lead titanate (R3m, #160), Al atom occupying a Ti lattice site by the study of a defect (r2SCAN, against HSE06's band edges, with one trapped carrier's self-interaction removed) → E_f(defect) at E_F = (E_V + E_C)/2 for the most favorable chemical potentials -0.03 eV
Cs2Cu2TiSe4 (P42/mcm) by r2SCAN+rVV10 → shear modulus μ 21.3 GPa, Young's modulus E 53 GPa
β-PtI2 (P21/c), no spin by r2SCAN+rVV10 → shear modulus μ 11 GPa, Young's modulus E 28 GPa
AlTiCN (R3m, #160) by r²SCAN → density ρ 4.439 g cm⁻³, average nearest-neighbor distance ⟨d_NN⟩ 2.067 angstrom, a-axis length 2.998 angstrom, c-axis length 14.54 angstrom, Ti-site bond length averaged over the 6 nearest neighbours 2.128 angstrom
Fe3Sn2F13 (C2) by PBE → ΔE_f -2.17 eV atom⁻¹
Sc4CuAgAl2 (P4/mmm, #123), under biaxial strain of +2% in the (001) plane by MACE-MPA-0 (machine-learned potential) → volume per atom 19.7 Å3/atom
tungsten disilicide (Fm-3m, #225) by PBE → ΔE_f 0.52 eV atom⁻¹; vs experiment: WSi2 (tetragonal, I4/mmm): formation enthalpy = -92.9 kJ/mol
MoSSe, sheet, +1.2% biaxial strain in its plane by PBEsol → E_vac − E_CBM 4.09 eV
NaTh3 (Pm-3m, #221) by r²SCAN → electronic density of states near the Fermi level (within about 0.4 eV) 1.361 states/eV per atom
MoTaW2 (P4mm, #99) by SevenNet-0 (machine-learned potential) → lowest optical phonon frequency at Γ (imaginary shown as negative) 68.23 1/cm
NaI (Fm-3m) by PBE → Hill shear modulus 8.33 GPa, aggregate Young's modulus Y (VRH) 21.11 GPa, C11 29.57 GPa, C12 7.92 GPa, C44 6.98 GPa; vs experiment: shear modulus = 8.4 GPa, Young's modulus = 22 GPa, C11 = 30.35 GPa (NaCl type, single crystal, 298 K), C12 = 8.9 GPa (NaCl type, single crystal, 298 K), C44 = 7.42 GPa (NaCl type, single crystal, 298 K)
hexagonal zinc sulfide, under biaxial strain of -3% in the (11-20) plane by rev-vdW-DF2 → electron band mass 0.18 m_0; vs experiment: unstrained ZnS (P63mc): electron mass = 0.28 m_e (experimental value quoted from Madelung's 1992 compilation)
Sr2ZrO4 (Pbca) by r²SCAN → calculated E_g 4.18 eV
vanadium monoselenide (Cmcm, #63), under biaxial strain of +3% in the (001) plane by HSE06 → calculated E_g 2.20 eV
Pb2SnF6 (Aem2) by r2SCAN+rVV10 → density ρ 7.26 g cm⁻³, E_compound − E_competing phases 6 meV per atom, cohesive energy 4.21 eV atom⁻¹
CsCl-type ScAu by PBEsol → volume per atom 18.9 Å3/atom; vs experiment: volume = 19.14 Å³/atom (diffraction)
TaV3C4 (Pm-3m, #221) by r²SCAN → density ρ 8.27 g cm⁻³, E_compound − E_competing phases 102 meV per atom, cohesive energy 7.08 eV atom⁻¹, density of states at the Fermi level 0.53 per eV per atom
YbPt4Ge12 (Im-3) by r²SCAN → volume per atom 19.0 Å3/atom
Sc2AlN3 (P-3m1), (10-10) surface, 8.1 Å film by PBEsol (remark: doubtful: it includes the strain energy of another functional's geometry) → E_surf 3.14 J m-2
Janus SnSSe, freestanding sheet, 2-layer-thick film by PBE+D3(BJ) → cleavage energy E_cl 0.36 J m-2
calcium hexafluorozirconate (P4_2/mcm, #132) by PBE0 → calculated smallest direct gap 9.66 eV, density ρ 3.90 g cm⁻³
V3Co2Ru4Be3 (P3m1, #156) by r²SCAN → density ρ 8.46 g cm⁻³, cohesive energy 5.37 eV atom⁻¹, density of states at the Fermi level 0.42 per eV per atom
Li2MgSi (F-43m, #216) by r²SCAN → volume per atom 16.0 Å3/atom
Ca2TiO4 (Pbca, #61) by DD-r2SCANH → calculated E_g 4.73 eV
LiBaNbS4 (I-4, #82) by r2SCANh → calculated smallest direct gap 2.74 eV, density ρ 3.19 g cm⁻³
uranium oxyselenide (P4/nmm, #129) by r²SCAN → volume per atom 18.0 Å3/atom; vs experiment: volume = 17.70 Å³/atom (diffraction)
Na2CaSb2 (P4_2/mnm, #136) by PBE → volume per atom 30.3 Å3/atom
CaAu2ZnSi (P4/nmm, #129) by r²SCAN → density ρ 9.02 g cm⁻³, cohesive energy 3.54 eV atom⁻¹, density of states at the Fermi level 0.45 per eV per atom
NbBrCl (P-1) by HSE06+D3 → ΔE_f -1.08 eV atom⁻¹
Pu2RuHg (P4/mmm) by PBE → magnetic moment per atom 1.11 μB per atom
body-centered cubic niobium by PBEsol → a-axis length 3.267 angstrom, density ρ 8.846 g cm⁻³, average nearest-neighbor distance ⟨d_NN⟩ 2.830 angstrom; vs experiment: a = 3.3 Å (bcc, 273 K), density = 8.57 g/cm³ (at STP)
rubidium tetrafluoromanganate(II) (I-42m, #121) by r2SCAN+U → density ρ 2.65 g cm⁻³, E_compound − E_competing phases 181 meV per atom; vs experiment: Rb2MnF4 (K2NiF4 type, I4/mmm): density = 3.987 g/cm³ (X-ray density)